Formula & Symmetry & System & Functional & Remark & Result & experiment \\
\hline
Cu1 Mg2 Ni1 & Fm-3m, No. 225 & - & EAM (force field) & - & minimum optical phonon frequency ω_min at the Γ point (imaginary modes negative) 140.8 1/cm & - \\
Ba1 O8 Rh1 S2 & P-1, No. 2 & - & r2SCAN & - & asymptotic Curie temperature -0.47 K & - \\
S3 Sr2 Zn1 & Pnma, No. 62 & electrons & r²SCAN + spin-orbit coupling & - & largest ratio of power factor to scattering time at room temperature 3.5 ×10¹⁰ W/(m K² s); largest ratio of power factor to scattering time at 600 K 10 ×10¹⁰ W/(m K² s); largest ratio of power factor to scattering time at 900 K 20 ×10¹⁰ W/(m K² s) & - \\
Chevrel-phase TbMo6S8 & - & - & r2SCAN & - & Drude plasma energy ħΩ_p 1.48 eV; root-mean-square Fermi velocity 2.04 ×10⁵ m/s; bulk resistivity × electron mean free path 47.1 ×10⁻¹⁶ Ω m²; lowest Drude plasma frequency 1.04 eV; largest principal value of ω_p 2.10 eV; ρλ along the most favorable axis 23.2 ×10⁻¹⁶ Ω m² & - \\
H1 La1 Te1 & P-6m2, No. 187 & - & r²SCAN shifted to the HSE06 gap & - & n_⊥c (λ = 589 nm) 3.04; refractive index at 589 nm for light polarized along c 3.19 & - \\
Bi1 Fe1 O3 & Pm, No. 6 & - & r²SCAN+U & elastically unstable & density 7.66 g/cm³ & Bi1 Fe1 O3 (perovskite, R3c): density = 8.331 g/cm³ (from unit-cell volume) \\
SrY2F8 & C2/m & - & HSE06 & - & calculated min. direct gap 9.50 eV & - \\
B2 Bi2 O7 Zn1 & Pba2, No. 32 & - & vdW-DF3-opt2 & - & calculated min. direct gap 2.62 eV & - \\
Nb2OF4 & Im-3m & - & r2SCAN & - & rms Fermi velocity 2.61 10⁵ m/s; ω_p,a 2.19 eV; plasma frequency ω_p along b 2.19 eV; c-axis plasma frequency 2.19 eV & - \\
Ac2PuH8 & Immm & - & r2SCAN & - & largest sphere-integrated spin magnetisation 4.59 μB & - \\
Mg1 S41 Sn18 & P1, No. 1 & - & r²SCAN+rVV10 & - & calculated bandgap 1.37 eV & - \\
AlS & C2/m & - & r²SCAN+rVV10 shifted to the HSE06 gap & - & calculated excess of the optical onset over the energy gap 0.34 eV; photon energy at which the direct absorption coefficient reaches 10 μm⁻¹ 3.27 eV; direct absorption coefficient at 589 nm 0.00 per μm; ideal solar cell efficiency for a 0.5 μm thick absorber with direct absorption only 11.6 % & - \\
Ga1 Si2 Y2 & C2/m, No. 12 & - & r2SCAN & - & reflectance at a wavelength of 450 nm 47 %; reflectance at a wavelength of 550 nm 49 %; reflectance at a wavelength of 633 nm 50 %; reflectance at a wavelength of 650 nm 51 % & - \\
Co1 Cu1 Mn1 O4 & P4122, No. 91 & - & r²SCAN+U & - & d_NN(Mn–O) 1.91 Å; d_NN(Co–O) 1.92 Å; d_NN(Cu–O) 1.97 Å & - \\
Co2 Ta3 W1 & Fmm2, No. 42 & -1.5% (001) biaxial strain & r2SCAN & - & calculated bandgap 0.00 eV & - \\
CsAg3Te3 & C2/m & - & r2SCAN & - & shear modulus 6 GPa; tensile modulus 17 GPa & - \\
CuH4P2O6 & P21/c & - & r2SCAN & - & E_hull 98 meV atom⁻¹; atomization energy per atom 4.24 eV/atom; density 2.74 g/cm³ & - \\
cubic GeTe(110)/cubic BaSnO3(110) stack, coincidence cell 2 & - & - & r²SCAN+rVV10 & - & W_sep 1.32 J/m^2; shortest nearest-neighbour distance across the interface 1.85 Å; interface dipole Δ 0.0952 eV & - \\
Ba1 Ni2 P2 & I4/mmm, No. 139 & - & r2SCAN & - & ε_1 at 633 nm -0.66; Im(ε) at 633 nm 5.5 & - \\
Fe1 Ir1 & I41/amd, No. 141 & - & r2SCAN & - & EFG V_zz (Fe) -0.90 ×10²¹ V/m² & - \\
Mo2Sb2O11 & R-3m & - & HSE06 & - & high-frequency dielectric constant ε_∞ 3.41; refractive index n 1.85; Δn 0.081; normal-incidence reflectivity from ε_∞ 0.088; electronic polarizability α_e 23.9 Å³ per formula unit & - \\
Th9PaO20 & P-1 & - & r2SCAN & - & electron mass 17° off the [011] direction 7.1 m₀; electron effective mass m_e* at 2° from a 14 m₀ & - \\
orthorhombic SrSnO3(001) deposited on tetragonal InGaSb2(100) [zincblende (110)] & - & - & r²SCAN+rVV10 with HSE06 band edges & - & valence band offset E_v(SrSnO3) − E_v(InGaSb2) -3.59 eV; conduction band offset E_c(SrSnO3) − E_c(InGaSb2) -0.13 eV & - \\
Cr1 Ge1 Li1 S3 & P21/m, No. 11 & - & r²SCAN+rVV10 & - & average volume per atom 17.8 A^3/atom & - \\
Ca1 Ir1 Ru1(011) surface & Imma, No. 74 & - & r2SCAN & - & surface energy σ 1.54 J/m^2 & - \\
B2 F1 O4 Sb1 & P32, No. 145 & - & r2SCAN & signs depend on the cell's orientation & d11 coefficient -1.0 pC/N; d14 coefficient -4.1 pC/N; d15 coefficient 14.5 pC/N; d22 coefficient -4.4 pC/N; d31 coefficient 1.8 pC/N; d33 coefficient 4.0 pC/N & - \\
Ga5 N3 O3 & Pmm2, No. 25 & in the Al5N3O3 lattice & r2SCAN & - & calculated minimum direct band gap 2.402 eV & - \\
Cu1 Ni2 Pd6 & Fmmm, No. 69 & - & r2SCAN & - & electronic density of states at the Fermi level N(E_F) 0.88 per eV per atom & - \\
Cu1 Ga4 Ir3 Y2 & P-4m2, No. 115 & - & r2SCAN & - & number of electrons in occupied 4s states per Ga atom 1.1; mean energy of the filled gallium 4s states measured from the Fermi level -7.24 eV; number of electrons in occupied 4p states per Ga atom 2.3; mean energy of the filled gallium 4p states measured from the Fermi level -3.62 eV & - \\
orthorhombic ScAlO3(001)/monoclinic HfS3(001) stack & - & - & r²SCAN+rVV10 & - & W_sep 0.42 J/m^2; shortest nearest-neighbour distance across the interface 2.94 Å; interface dipole Δ 0.83 eV & - \\
ordered GaP0.25As0.25Sb0.5 & Pmm2, No. 25 & +1.5% axial strain along [010] at fixed cross-section & PBEsol & - & minimum optical phonon frequency ω_min at the Γ point (imaginary modes negative) 54.75 1/cm & - \\
Ge3 La2 Li2 & Cmcm, No. 63 & - & r2SCAN & - & average volume per atom 21.8 A^3/atom & volume = 21.55 Å³/atom (200 K, diffraction) \\